DFT results

Formula, Symmetry, System, Theory, Mean atomic volume [Å^3/atom], measured
K₃Ni₂F₁₀, Pmmm, -, r2SCAN+U, 17, -
zinc-blende Si₀.₅Ge₀.₅, F4̄3m, -, GGA-PBE, 22, -
loellingite FeAs₂, -, pressure: 5 GPa, PET-OMAD-S (machine-learned potential), 14, FeAs2 (Pnnm) at ambient pressure: volume = 15.24 Å³/atom (diffraction)
SrSn, Cmcm, -, LAK, 36, volume = 33.92 Å³/atom (diffraction)
CsZnScS₃, Cmcm, -, r2SCAN+rVV10, 25, -
MoSi2-type Ti2Pd, I4/mmm, -, GGA-PBE, 16, volume = 16.00 Å³/atom (diffraction)
ordered Rb₀.₅K₀.₅IO₃, R3, -, r²SCAN, 20, -
purple plague (AuAl₂), -, pressure: 7.5 GPa, GGA-PBEsol, 17, AuAl2 (Fm-3m) at ambient pressure: volume = 18.00 Å³/atom (diffraction)
Rb₂O₂, Cmce, -, r²SCAN, 22, -
Au, Fm3̄m, pressure: 6 GPa, EAM (force field), 16, "Au (Fm-3m) at ambient pressure: volume = 16.88 Å³/atom (293 K, diffraction)"
ordered PbSe₀.₅Te₀.₅, R3̄m, -, optB88-vdW, 32, -
NaCl-type AgCl, -, -, PBE+D3(BJ), 21, volume = 21.33 Å³/atom (diffraction)
L10 NiCu, -, -, GGA-PBE, 11, -
AgSn, P3̄m1, -, GGA-PBEsol, 21, -
zinc-blende InP, F-43m, +2% biaxial strain in the (111) plane, r²SCAN, 26, unstrained InP (F-43m): volume = 25.27 Å³/atom (diffraction)
Sc5Tl3, I4/mcm, -, r²SCAN, 24, -